First-principles data

Calculations on tetragonal BeCd3Te4 (I-42m, No. 121) with r2SCAN+rVV10 yield a vibrational entropy (50 K) of 67.2 J/(mol K), a vibrational entropy (100 K) of 150.4 J/(mol K), a vibrational entropy (200 K) of 263.2 J/(mol K), a vibrational entropy (298 K) of 336.8 J/(mol K), a vibrational entropy (600 K) of 472.0 J/(mol K) and a vibrational entropy (1000 K) of 572.8 J/(mol K).
With PBEsol+DMFT, we obtain for orthorhombic MoW2NbS8 (Pmm2, No. 25) an electronic heat capacity coefficient γ of 6.77 mJ/(mol K²).
Calculations on orthorhombic Au2Mg5Ba (Immm, No. 71) with DFT-r2SCAN yield an energy above hull of 3 meV/atom, a cohesive energy of 2.64 eV/atom, a states at Fermi level of 0.57 per eV per atom, an unenhanced Sommerfeld coefficient of 10.72 mJ/(mol K²), a density of 5.46 g/cm³ and a formation energy with spin-orbit coupling of -0.474 eV/atom.
With r2SCAN+rVV10, we obtain for trigonal CaSr2S3 (P-3m1, No. 164) a vibrational entropy (50 K) of 14.4 J/(mol K), a vibrational entropy (100 K) of 57.0 J/(mol K), a vibrational entropy (200 K) of 135.0 J/(mol K), a vibrational entropy (298 K) of 189.0 J/(mol K), a vibrational entropy (600 K) of 290.4 J/(mol K) and a vibrational entropy (1000 K) of 366.0 J/(mol K).
Calculations on PdAg2Zn9 (P-1) with DFT-r2SCAN yield an energy above hull of 35 meV/atom, a cohesive energy of 2.05 eV/atom, a states at Fermi level of 0.22 per eV per atom, an unenhanced Sommerfeld coefficient of 6.2 mJ/(mol K²) and a density of 8.68 g/cm³.
With DFT-r2SCAN, we obtain for ThFe2Si2 (I4/mmm) an energy above hull of 0.0 meV/atom, a cohesive energy of 5.46 eV/atom, a states at Fermi level of 0.48 per eV per atom, an unenhanced Sommerfeld coefficient of 5.70 mJ/(mol K²), a density of 8.08 g/cm³ and a formation energy with spin-orbit coupling of -0.546 eV/atom.
With PBEsol+DMFT, we obtain for tetragonal NiZr4Ge (I422, No. 97) an electronic heat capacity coefficient γ of 16.866 mJ/(mol K²).
With DFT-r2SCAN, we obtain for tetragonal AlRh2Ca (P4/mmm, No. 123) an energy above hull of 99 meV/atom, a cohesive energy of 4.82 eV/atom, a states at Fermi level of 0.37 per eV per atom, an unenhanced Sommerfeld coefficient of 3.48 mJ/(mol K²) and a density of 7.01 g/cm³.
With DFT-r2SCAN, we obtain for orthorhombic Ga2Ag3Mg2 (Immm, No. 71) an energy above hull of 54 meV/atom, a cohesive energy of 2.62 eV/atom, a states at Fermi level of 0.29 per eV per atom, an unenhanced Sommerfeld coefficient of 4.76 mJ/(mol K²) and a density of 6.75 g/cm³.
With DFT-r2SCAN, we obtain for orthorhombic Al5Pt3Zr2 (Cmc21, No. 36) an energy above hull of 14 meV/atom, a cohesive energy of 5.68 eV/atom, a states at Fermi level of 0.37 per eV per atom, an unenhanced Sommerfeld coefficient of 8.6 mJ/(mol K²), a density of 8.86 g/cm³ and a formation energy with spin-orbit coupling of -1.039 eV/atom.
Calculations on demicheleite-(Cl) (BiSCl) (Pnma, No. 62) with r2SCAN+rVV10 yield an isochoric heat capacity (50 K) of 28.5 J/(mol K), an isochoric heat capacity (100 K) of 50.1 J/(mol K), an isochoric heat capacity (200 K) of 66.3 J/(mol K), an isochoric heat capacity (298 K) of 70.5 J/(mol K), an isochoric heat capacity (600 K) of 73.8 J/(mol K) and an isochoric heat capacity (1000 K) of 74.4 J/(mol K).
Calculations on FeB4 (Pnnm) with PBEsol+DMFT yield an electronic heat capacity coefficient γ of 5.055 mJ/(mol K²). In experiments on it, the Sommerfeld coefficient is 10.2 mJ/(mol K²) (from the specific heat).
Calculations on Ba6TeSe3S2 (C2/m) with r2SCAN+rVV10 yield an isochoric heat capacity (50 K) of 154 J/(mol K), an isochoric heat capacity (100 K) of 245 J/(mol K), an isochoric heat capacity (200 K) of 283 J/(mol K), an isochoric heat capacity (298 K) of 292 J/(mol K), an isochoric heat capacity (600 K) of 298 J/(mol K) and an isochoric heat capacity (1000 K) of 299 J/(mol K).
With r2SCAN+rVV10, we obtain for monoclinic Pu2PbKBr8 (P2/m, No. 10) an energy above hull of 89 meV/atom, a cohesive energy of 3.62 eV/atom, a states at Fermi level of 0.45 per eV per atom, an unenhanced Sommerfeld coefficient of 12.7 mJ/(mol K²), a density of 5.24 g/cm³ and a formation energy with spin-orbit coupling of -1.618 eV/atom.
With DFT-r2SCAN, we obtain for Sb-doped PdSn2 (Sb on 3/16 Sn sites) a volume change on forming from the elements of -7.21 %, a heat of formation of -0.3716 eV/atom and an energy above competing phases of 0.0346 eV/atom.
Calculations on CoNi3Si8 (Pm-3m) with DFT-r2SCAN yield a vibrational entropy (50 K) of 7 J/(mol K), a vibrational entropy (100 K) of 41 J/(mol K), a vibrational entropy (200 K) of 144 J/(mol K), a vibrational entropy (298 K) of 235 J/(mol K), a vibrational entropy (600 K) of 425 J/(mol K) and a vibrational entropy (1000 K) of 572 J/(mol K).
With DFT-r2SCAN, we obtain for tetragonal Fe2TbGe2 (I4/mmm, No. 139) an energy above hull of 0.0 meV/atom, a states at Fermi level of 0.32 per eV per atom, an unenhanced Sommerfeld coefficient of 3.80 mJ/(mol K²), a density of 8.26 g/cm³ and a net moment without 4f moments of 5.28 μB per formula unit.
With DFT-r2SCAN, we obtain for monoclinic Au3Ra4 (C2/m, No. 12) an energy above hull of 8 meV/atom, a cohesive energy of 2.93 eV/atom, a states at Fermi level of 0.57 per eV per atom, an unenhanced Sommerfeld coefficient of 9.45 mJ/(mol K²), a density of 7.74 g/cm³ and a formation energy with spin-orbit coupling of -0.609 eV/atom.
Calculations on hexagonal InAg2Mg (P63/mmc, No. 194) with DFT-r2SCAN yield an energy above hull of 15 meV/atom, a cohesive energy of 2.61 eV/atom, a states at Fermi level of 0.22 per eV per atom, an unenhanced Sommerfeld coefficient of 2.04 mJ/(mol K²) and a density of 7.49 g/cm³.
With DFT-r2SCAN, we obtain for orthorhombic EuLi2Si (Pmmn, No. 59) an energy above hull of 0.0 meV/atom, a cohesive energy of 2.86 eV/atom, a states at Fermi level of 0.42 per eV per atom, an unenhanced Sommerfeld coefficient of 3.92 mJ/(mol K²) and a density of 3.70 g/cm³.
With PBEsol+DMFT, we obtain for tetragonal Al4Co3Fe (P4/mmm, No. 123) an electronic heat capacity coefficient γ of 12.144 mJ/(mol K²).
Calculations on orthorhombic Zn4Pt2LaCa (Amm2, No. 38) with DFT-r2SCAN yield an energy above hull of 34 meV/atom, a cohesive energy of 3.61 eV/atom, a states at Fermi level of 0.48 per eV per atom, an unenhanced Sommerfeld coefficient of 9.04 mJ/(mol K²), a density of 8.83 g/cm³ and a formation energy with spin-orbit coupling of -0.690 eV/atom.
With r2SCAN+U, we obtain for tetragonal Cu3SrBa2O6 (P4/mmm, No. 123) an energy above hull of 52 meV/atom, a states at Fermi level of 0.39 per eV per atom, an unenhanced Sommerfeld coefficient of 11.2 mJ/(mol K²) and a density of 5.82 g/cm³.
With r2SCAN+rVV10, we obtain for K2Pb3(CO3)3F2 (P63/mmc) a vibrational entropy (50 K) of 78 J/(mol K), a vibrational entropy (100 K) of 203 J/(mol K), a vibrational entropy (200 K) of 391 J/(mol K), a vibrational entropy (298 K) of 521 J/(mol K), a vibrational entropy (600 K) of 785 J/(mol K) and a vibrational entropy (1000 K) of 1005 J/(mol K).
With DFT-r2SCAN, we obtain for tetragonal MnNbGe (I4/mmm, No. 139) an energy above hull of 48 meV/atom, a cohesive energy of 4.90 eV/atom, a states at Fermi level of 0.40 per eV per atom, an unenhanced Sommerfeld coefficient of 2.82 mJ/(mol K²) and a density of 8.10 g/cm³.
With PBEsol+DMFT, we obtain for cubic Al4NbZr (F-43m, No. 216) (+0.5% biaxial strain parallel to (001)) an electronic heat capacity coefficient γ of 5.310 mJ/(mol K²).
Calculations on Ba3Si4P6 (P21/m) with DFT-r2SCAN yield a vibrational entropy (50 K) of 49 J/(mol K), a vibrational entropy (100 K) of 131 J/(mol K), a vibrational entropy (200 K) of 272 J/(mol K), a vibrational entropy (298 K) of 378 J/(mol K), a vibrational entropy (600 K) of 588 J/(mol K) and a vibrational entropy (1000 K) of 750 J/(mol K).
Calculations on hexagonal InNi3GeSi (P-6m2, No. 187) (element: In) with a learned potential, harmonic, on a structure that the potential relaxed and DFT didn't yield a ratio of the lowest phonon gap's upper edge to its lower (1 if there is no gap) by a learned potential of 1.18, a zero-point energy by a learned potential of 36.2 meV per atom, a vibrational entropy at 298 K by a learned potential of 181.8 J/(mol K), a mean frequency of In's vibrations by a learned potential of 131 cm⁻¹ and a root-mean-square displacement of In along one axis at 298 K by a learned potential of 0.088 Å.
With r2SCAN+rVV10, we obtain for triclinic Ga2NiTe4 (P1, No. 1) an isochoric heat capacity (50 K) of 75.6 J/(mol K), an isochoric heat capacity (100 K) of 128.1 J/(mol K), an isochoric heat capacity (200 K) of 160.3 J/(mol K), an isochoric heat capacity (298 K) of 168.0 J/(mol K), an isochoric heat capacity (600 K) of 172.9 J/(mol K) and an isochoric heat capacity (1000 K) of 174.3 J/(mol K).
With DFT-r2SCAN, we obtain for C15 NbCo2 (Fd-3m) an isochoric heat capacity (50 K) of 14.1 J/(mol K), an isochoric heat capacity (100 K) of 41.1 J/(mol K), an isochoric heat capacity (200 K) of 63.0 J/(mol K), an isochoric heat capacity (298 K) of 69.0 J/(mol K), an isochoric heat capacity (600 K) of 73.2 J/(mol K) and an isochoric heat capacity (1000 K) of 74.4 J/(mol K).
With DFT-r2SCAN, we obtain for orthorhombic InMg2 (Immm, No. 71) an energy above hull of 21 meV/atom, a cohesive energy of 2.05 eV/atom, a states at Fermi level of 0.32 per eV per atom, an unenhanced Sommerfeld coefficient of 2.25 mJ/(mol K²) and a density of 4.01 g/cm³.
Calculations on hexagonal AgLa3GeS7 (P63, No. 173) (element: Ag) with r2SCAN, harmonic yield a ratio of the lowest phonon gap's upper edge to its lower (1 if there is no gap) by r2SCAN of 1.22, a zero-point energy by r2SCAN of 34.9 meV per atom, a vibrational entropy at 298 K by r2SCAN of 388 J/(mol K), a mean frequency of Ag's vibrations by r2SCAN of 106 cm⁻¹, a mean force constant of Ag by r2SCAN of 98 N/m and a root-mean-square displacement of Ag along one axis at 0 K by r2SCAN of 0.0439 Å.